Simulation summary

PdCu<sub>4</sub> [I4/m]; DFT-PBEsol; mean density of states in a window of roughly ±0.4 eV centred on E<sub>F</sub> 0.334 states/eV per atom
Y<sub>2</sub>FeRh<sub>2</sub>Ir<sub>2</sub>B<sub>4</sub> [Fmmm]; DFT (r2SCAN); avg. Bader vol. (Y) 13.9 Å³; avg. Bader vol. (Fe) 11.8 Å³; avg. Bader vol. (Rh) 16.4 Å³; avg. Bader vol. (Ir) 17.8 Å³; avg. Bader vol. (B) 8.8 Å³
CdInPTe [R3m]; evGW0@r2SCAN; calculated bandgap 0.58 eV
HfZrO<sub>4</sub> [P2<sub>1</sub>], Al<sub>Hf</sub>; r2SCAN with HSE06 band edges (remark: further charges may be stable); ε(−/+) − E<sub>v</sub> 1.16 eV; E<sub>c</sub> − ε(−/+) 4.55 eV
RuAl(100) [Pm-3m]/BaMoO<sub>4</sub>(001) [I4<sub>1</sub>/a], coincidence cell 3; r2SCAN+rVV10 (remark: this method failed a lab check: work of separation); W<sub>sep</sub> 1.38 J/m^2
Zn<sub>3</sub>PbHg<sub>2</sub>S<sub>6</sub> [P1]; DFT (r2SCAN); G<sub>VRH</sub> 15.03 GPa; E<sub>VRH</sub> 41.66 GPa; Poisson's ratio (Hill) 0.386; longitudinal wave speed c<sub>L</sub> in a polycrystal 3.730 km/s; transverse wave speed c<sub>T</sub> in a polycrystalline solid 1.607 km/s
Y3C [Immm], (011) surface, ending in half a plane of Y over Y and C; r2SCAN+rVV10; surface formation energy 1.12 J/m^2
Y<sub>3</sub>Mg<sub>2</sub>Au<sub>3</sub>In [Amm2]; DFT (r2SCAN); bulk modulus 82 GPa
Zr<sub>2</sub>Ni<sub>2</sub>Ga [P4/mbm]; DFT (r2SCAN) (remark: metallic, and in good metals electrons carry most of the heat); bulk/shear modulus ratio 2.52; longitudinal sound velocity 5.43 km/s; sound velocity v<sub>T</sub> (shear mode) 2.77 km/s; average acoustic velocity 3.10 km/s; θ<sub>D</sub> 366 K; minimum lattice thermal conductivity 0.96 W/(m·K)
FeGeOTe [P2<sub>1</sub>2<sub>1</sub>2<sub>1</sub>]; DFT (r2SCAN); Fe 3d PDOS per atom integrated over occupied states 6.3; band center ε_3d − E<sub>VBM</sub> of occupied Fe states -3.27 eV; Ge 4s PDOS per atom integrated over occupied states 1.7; band center ε_4s − E<sub>VBM</sub> of occupied Ge states -7.11 eV; Ge 4p PDOS per atom integrated over occupied states 1.7; band center ε_4p − E<sub>VBM</sub> of occupied Ge states -4.16 eV
Ra<sub>3</sub>Sc<sub>4</sub>O<sub>9</sub> [R-3m]; DFT (r2SCAN); mean atoms-in-molecules (AIM) charge on Ra 1.56 e; mean atoms-in-molecules (AIM) charge on Sc 2.05 e; mean atoms-in-molecules (AIM) charge on O -1.43 e
BaSrSnO<sub>4</sub> [Cmcm]; hybrid DFT (HSE06); calculated minimum vertical gap between the valence and conduction bands 4.42 eV; calculated E<sub>gap</sub> with SO coupling 4.41 eV; calculated SOC-corrected minimum direct gap 4.41 eV
C<sub>4</sub>H<sub>7</sub>BrINTe<sub>2</sub> [Cc], under an applied pressure of 6 GPa; DFT-PBEsol; mean atomic volume 12.2 Å³ per atom
CuNb<sub>3</sub>O<sub>8</sub> [P2<sub>1</sub>/c]; DFT (r2SCAN); shear elastic modulus 55 GPa; Young's modulus 146 GPa
Zr<sub>2</sub>NbPt<sub>9</sub> [P4/mmm], Nb<sub>Pt</sub>[0] (site 2 of 4), periodic cell with 24 atoms; HISS; mean density of states in a window of roughly ±0.4 eV centred on E<sub>F</sub> 0.340 states/eV per atom
BaSrZn<sub>2</sub>O<sub>2</sub>Se<sub>2</sub> [P3m1], V<sub>O</sub>, Wyckoff 1c, x = 2/3, y = 1/3, z = 0.45; r2SCAN with HSE06 band edges (remark: further charges may be stable); ZPL energy for electron capture by the +2 charge state 1.72 eV; Franck–Condon relaxation energy on electron trapping by the +2 charge state 0.91 eV; average phonon energy for electron capture in charge state +2 16 meV; lower bound on the Huang–Rhys factor S for electron capture in charge state +2 57.2; configuration-coordinate crossing-point barrier for electron capture by the +2 charge state 0.18 eV; vertical emission energy for radiative electron capture by the +2 state 0.81 eV
LaY<sub>2</sub>Se<sub>4</sub> [Cmcm]; r2SCAN+rVV10; elastic constant C<sub>11</sub> 124 GPa; elastic constant C<sub>12</sub> 53.2 GPa; elastic constant C<sub>13</sub> 43.1 GPa; elastic constant C<sub>22</sub> 96.1 GPa; elastic constant C<sub>23</sub> 50.6 GPa; elastic constant C<sub>33</sub> 103 GPa
ZnInF6 [R-3]; DFT (r2SCAN); vib. free energy (50 K) 46 meV per atom; vib. free energy (100 K) 44 meV per atom; vib. free energy (200 K) 29 meV per atom; vib. free energy (600 K) -105 meV per atom; vib. free energy (1000 K) -310 meV per atom
K<sub>2</sub>CaHfSe<sub>4</sub> [P2/m]; DFT (r2SCAN); enthalpy of formation -1.75 eV atom⁻¹
WMoSeTe<sub>3</sub>, two-dimensional (2D) nanosheet; HISS+SOC (remark: doubtful); conduction band minimum below the vacuum level 3.95 eV
PdZrF<sub>8</sub> [Pca2<sub>1</sub>]; r2SCAN+rVV10; enthalpy of formation -2.70 eV atom⁻¹
La<sub>6</sub>In<sub>2</sub>ON [Fm-3m]; r2SCAN+rVV10; reflection dip wavelength λ<sub>dip</sub> 520 nm; reflectance at the local minimum of the reflection spectrum 51 %
MoRhPd [I4mm]; DFT (r2SCAN); imaginary dielectric function ε<sub>2</sub> (interband only) at 0.5 eV 106; imaginary dielectric function ε<sub>2</sub> (interband only) at 0.75 eV 88; imaginary dielectric function ε<sub>2</sub> (interband only) at 1 eV 72; imaginary dielectric function ε<sub>2</sub> (interband only) at 1.25 eV 64; imaginary dielectric function ε<sub>2</sub> (interband only) at 1.5 eV 43; imaginary dielectric function ε<sub>2</sub> (interband only) at 2 eV 30
PrLuSe3 [Cmcm], on the r2SCAN+rVV10 structure; LC-ωPBE (remark: 4f levels left out); calculated bandgap 5.45 eV; vs experiment: optical gap 1.56 eV (at an unstated temperature, by diffuse reflectance)
Ba<sub>2</sub>CoRuO<sub>6</sub> [C2/m]; r2SCAN+U; Ba root mean square displacement (1D RMSD) at 298 K 0.084 Å; Co root mean square displacement (1D RMSD) at 298 K 0.065 Å; Ru root mean square displacement (1D RMSD) at 298 K 0.058 Å; O root mean square displacement (1D RMSD) at 298 K 0.084 Å
SrRu<sub>2</sub>O<sub>6</sub> [P-31m]; DFT (r2SCAN); root-mean-square displacement of strontium along the c axis at 298 K 0.079 Å; u<sub>rms</sub>,⊥c(Sr, 298 K) 0.097 Å; root-mean-square displacement of ruthenium along the c axis at 298 K 0.081 Å; u<sub>rms</sub>,⊥c(Ru, 298 K) 0.065 Å; root-mean-square displacement of oxygen along the c axis at 298 K 0.100 Å; u<sub>rms</sub>,⊥c(O, 298 K) 0.089 Å
SrCd<sub>2</sub>P<sub>2</sub> [P-3m1]; HSE06 with spin–orbit coupling; intrinsic carrier concentration n<sub>i</sub> at T = 900 K 2.7e+15 cm^-3
GaAl<sub>3</sub>N<sub>4</sub> [Cm], Mg<sub>Al</sub>, site 2a: 0.75 0 0.08; r2SCAN with HSE06 band edges (remark: further charges may be stable); number of unpaired spins in charge state 0 1; number of unpaired spins in charge state -1 0.00
ZnAl<sub>2</sub>O<sub>4</sub> spinel [Fd-3m]; r2SCANh; calculated bandgap 5.69 eV
CdZnSe2 [I-42d], Se on Cd's site, in the growth that favours it most; r2SCAN+rVV10 with HSE06 band edges; formation energy in the +2 charge state with the Fermi level at the valence band maximum 0.96 eV; formation energy in the +1 charge state with the Fermi level at the valence band maximum 1.02 eV; formation energy in the 0 charge state with the Fermi level at the valence band maximum 1.50 eV; formation energy in the -1 charge state with the Fermi level at the valence band maximum 3.14 eV; formation energy in the -2 charge state with the Fermi level at the valence band maximum 4.86 eV
C<sub>26</sub>H<sub>32</sub>Cl<sub>2</sub>MnN<sub>4</sub>O<sub>2</sub> [P-1]; hybrid DFT (HSE06); calculated bandgap 3.93 eV
Y4SnSe2 [Cmcm]; r2SCAN+rVV10; total spin moment (SOC included) 0.62 μB per formula unit